When Ca9Ag (Cmcm) is calculated with PBE, the average volume per atom is 39 Å3/atom.

We ran r2SCAN on tetragonal La2Sb3Te (P4mm, no. 99) and found that its maximum atomic magnetic moment μ_max is 0.26 μB, its net magnetization is 0.00 T, its absolute value of the spin polarization at EF is 0.0 % and its ferromagnetic stabilization energy relative to the lowest competing magnetic order is -12 meV per magnetic atom.

We ran r2SCAN+rVV10 on BaOsO5 (R32) (no spin) and found that its density ρ is 6.66 g/cc and its cohesion energy is 5.35 eV per atom.

In the lab, LaBr3 (P63/m) shows a volume of 30.98 Å³/atom (diffraction). When rhombohedral LaBr3 (R-3, no. 148) is calculated with r2SCAN+D4, the average volume per atom is 41 Å3/atom.